First-principles data

Crystal & Symmetry & System & Theory & Remark & Result & measured \\
\hline
CaNiFeO(PO$_4$)$_2$ & Pnma & - & r2SCAN+U & - & hole mass (along b) 5.2 m_e; hole mass (along c) 10 m_e; hole mass (along a) 12 m_e & - \\
La$_3$In & P6$_3$/mmc & - & DFT-r2SCAN & - & electrons per atom (filled shells, La 5d) 2.3; band centre from the Fermi level (filled shells, La 5d) -1.12 eV; electrons per atom (filled shells, La 4f) 0.1; band centre from the Fermi level (filled shells, La 4f) -0.78 eV; electrons per atom (filled shells, In 5s) 1.1; band centre from the Fermi level (filled shells, In 5s) -5.30 eV & - \\
Na$_5$LiCo$_2$(CO$_3$)$_2$(PO$_4$)$_2$ & P1 & - & r2SCAN+U & - & formation energy -2.13 eV per atom & - \\
La$_3$Cu$_8$Zn & P3m1 & - & DFT-r2SCAN & - & mean Bader basin volume (La) 20.9 Å³; mean Bader basin volume (Cu) 15.7 Å³; mean Bader basin volume (Zn) 17.4 Å³ & - \\
marcasite-type RuN$_2$ & - & - & optB88-vdW & - & volume 9.1 Å³ per atom & - \\
melt-quenched amorphous SiO$_2$ & - & substitutional lead on the silicon site ($\mathrm{Pb_{Si}}$), site average & DFT-r2SCAN & the same calculation in HSE06 failed its lab check; a learned potential made the glass & transition level above valence band (+1/0) -0.32 eV; transition level above valence band (0/-1) 3.14 eV; transition level above valence band (-1/-2) 4.00 eV & - \\
Y$_2$B$_5$ & P2$_1$/c & - & DFT-r2SCAN & - & unscreened plasma energy of free electrons 2.16 eV; least unscreened plasma energy over polarisations 1.97 eV; lowest plasmon 17.80 eV; sunlight absorbed by an opaque piece 52 %; daylight through a 10 nm film 34 %; width of hyperbolic range 0.00 eV & - \\
Cu$_2$Al$_2$TeSe$_3$ & C2 & - & DFT-r2SCAN & - & shear modulus 30.2 GPa; Young's modulus 78.8 GPa; Poisson ratio 0.30; density 4.93 g/cm³; hydrostatic bulk modulus 66.8 GPa; universal anisotropy index 0.75 & - \\
Ba$_4$SnGeSeS$_7$ & P1 & - & MACE-MPA-0+D3(BJ) (machine-learned potential) & - & bulk modulus 33 GPa & - \\
ZrMo$_2$Al$_4$ & I4/mmm & - & DFT-r2SCAN & - & field gradient Vzz (Zr) 1.78 ×10²¹ V/m²; field gradient's asymmetry (Zr) 0.00; quadrupole coupling size (Zr) 7.56 MHz; highest NQR line (Zr) 2.27 MHz; field gradient Vzz (Mo) -11.0 ×10²¹ V/m²; field gradient's asymmetry (Mo) 0.00 & - \\
AgIn5S8 & F-43m & Pr on Ag's site & DFT-HSE06 & further charges may be stable; 4f levels left out & transition level above valence band (+2/+1) 0.90 eV; transition level below conduction band (+2/+1) 0.05 eV; transition level above valence band (+1/0) 0.94 eV; transition level below conduction band (+1/0) 0.01 eV & - \\
PbCl2-type SnCl$_2$ & - & - & revPBE & it relaxed far from the starting structure & volume 44.6 Å³ per atom & volume 26.49 Å³/atom (diffraction) \\